Calculated properties

Q: What does r2SCAN+rVV10 give for Tl₂RuBr₆ (C2/m)?
A: The nearest-neighbour Ru–Br distance is 2.47 Å and the nearest-neighbour Tl–Br distance is 3.37 Å.

Task: estimate the HSE06 hybrid DFT result for P vacancy in RbNaZn2P2 (P-3m1) (remark: further charges may be stable).
Answer: E(+2/+1) - E_VBM 0.25 eV, E_CBM - E(+2/+1) 1.36 eV, E(+1/0) - E_VBM 1.28 eV, donor ionization energy (+1/0) 0.33 eV, E(0/-2) - E_VBM 1.30 eV and E_CBM - E(0/-2) 0.31 eV

Q: What does r2SCAN+rVV10 with HSE06 band edges give for the interface between Rh(111) and rhombohedral trifluoride-type AlF₃(112̄0)?
A: The electron barrier height is 2.07 eV.

Task: estimate the DFT (PBEsol) result for ordered In₀.₂₅Al₀.₇₅P₀.₇₅As₀.₂₅ (P3m1).
Answer: calculated band gap 1.33 eV

Task: estimate the r2SCAN+rVV10 result for the ordered Mg₀.₅Cd₀.₅SnAs₂ (110) surface (I4̄) (terminated by MgSnAs₂ over CdSnAs₂, from the bulk band edges).
Answer: conduction band minimum below the vacuum level 4.61 eV

Q: What does r2SCAN with HSE06 band edges give for the N_O defect in ordered Ga₁.₅Al₀.₅O₃ (R3̄) (site 18f at 0.0 0.3 0.38) (remark: further charges may be stable)?
A: The E(+3/+2) - E_VBM is 1.09 eV, the E_CBM - E(+3/+2) is 4.19 eV, the E(+2/+1) - E_VBM is 1.33 eV, the E_CBM - E(+2/+1) is 3.94 eV, the E(+1/0) - E_VBM is 1.41 eV and the donor ionization energy (+1/0) is 3.87 eV.

Task: estimate the r2SCAN+rVV10 result for P4̄m2 InGaP₂(001) [zincblende (100)] deposited on F4̄3m BeTe(100), lattice match 2.
Answer: d_min across the interface 2.18 Å

Task: estimate the r2SCANh result for Rb2Mo3O10 (C2/c).
Answer: low-frequency dielectric constant 7.6

Q: What does r2SCAN meta-GGA give for LaScSi (P4/nmm)?
A: The electric field gradient Vzz at La is 2.54 ×10²¹ V/m², the EFG asymmetry (La) is 0.00, the magnitude of e²qQ/h at the La site is 12.6 MHz, the highest ν_NQR(La) is 2.71 MHz, the electric field gradient Vzz at Sc is -0.67 ×10²¹ V/m² and the EFG asymmetry (Sc) is 0.00.

Task: estimate the PET-MAD-S 1.6 (machine-learned potential) result for Sc₃Ga₄Si₂ (P6̄2m) (remark: without LO-TO splitting).
Answer: maximum zone-center phonon frequency (no LO-TO splitting) 289 cm^-1

Task: estimate the r2SCAN meta-GGA result for the Va_Ta⁰ defect in TaMo₂B₂ (P4/mbm) (Ta-rich).
Answer: unrelaxed formation energy E_f 2.03 eV and Δμ_tot 0.0 Bohr magnetons

Task: estimate the HSE06 hybrid DFT result for the Va_Ge⁰ defect in CaRh₂Ge₂ (I4/mmm) (25-atom cell, from the pure elements) (remark: doubtful: it includes the strain energy of another functional's geometry).
Answer: formation enthalpy 3.24 eV

Task: estimate the r2SCAN meta-GGA result for CaLu2 (Fd-3m).
Answer: average volume per atom 34.7 A^3/atom

When Ca2MgSi2O7 (P-421m) is measured, a = 7.839, c = 5.008 Å (348 K, diffraction).
Task: estimate the revPBE+D3 result for åkermanite (Ca₂MgSi₂O₇).
Answer: cell length a 7.836 Å and c-axis lattice parameter 5.002 Å

Task: estimate the r2SCAN with HSE06's shift result for amorphous Si91B9 oxide (remark: a learned potential made the glass).
Answer: calculated Tauc band gap 8.314 eV and real part of the refractive index at 633 nm 1.464

Q: What does r2SCAN meta-GGA give for ordered ScMg₀.₅Zn₁.₅ (P3̄m1)?
A: The bulk modulus divided by modulus of rigidity is 1.81, the longitudinal wave speed cL is 5.22 km/s, the transverse sound velocity is 2.95 km/s, the vm is 3.28 km/s, the Debye temperature is 373 K and the minimum lattice thermal conductivity is 0.90 W/m·K.

Q: What does r2SCAN meta-GGA give for LaZrCu2 (P4/mmm)?
A: The DOS at EF is 0.86 per eV per atom.

Q: What does TPSS give for a freestanding sheet of Sb₂S₃ (-0.8% uniaxial strain along a shortest lattice vector)?
A: The conduction band minimum below the vacuum level is 4.00 eV.

Task: estimate the r2SCAN+rVV10 shifted to the HSE06 gap result for RuI₃Cl (Cmcm).
Answer: static refractive index n(0) 3.41, optical permittivity ε_opt 11.6, index of refraction n for 589 nm light 2.40, long-wavelength birefringence 0.229, refractive-index anisotropy at 589 nm 0.504 and direct absorption onset at α = 1 μm⁻¹ 1.09 eV

Q: What does r2SCAN meta-GGA give for FeCoNiAl (F-43m)?
A: The DOS at EF is 0.46 per eV per atom.

Q: What does r2SCAN meta-GGA give for Mg₈Ni₂In (C2/m)?
A: The width of the hyperbolic region is 0.00 eV and the avg. Im ε_inter for λ from 800 to 2500 nm is 52.

Task: estimate the r2SCAN+rVV10 result for Cs₄CeTh₃S₈ (R3̄m).
Answer: formation energy from the elements -1.98 eV atom⁻¹

Q: What does r2SCAN+rVV10 give for Y₆SbAs₂Se₃ (C2/m)?
A: The stiffness matrix element C11 is 177 GPa, the stiffness matrix element C12 is 27.0 GPa, the stiffness matrix element C13 is 30.2 GPa, the stiffness matrix element C22 is 145 GPa, the stiffness matrix element C23 is 69.9 GPa and the stiffness matrix element C33 is 138 GPa.

Q: What does r2SCAN+U give for CuCm2(SO4)2(TeO3)2 (P-1)?
A: The average volume of copper atoms by Bader partitioning is 9.0 Å^3, the mean Bader volume per curium atom is 16.9 Å^3, the average volume of tellurium atoms by Bader partitioning is 18.3 Å^3, the average volume of sulfur atoms by Bader partitioning is 3.6 Å^3 and the average volume of oxygen atoms by Bader partitioning is 14.8 Å^3.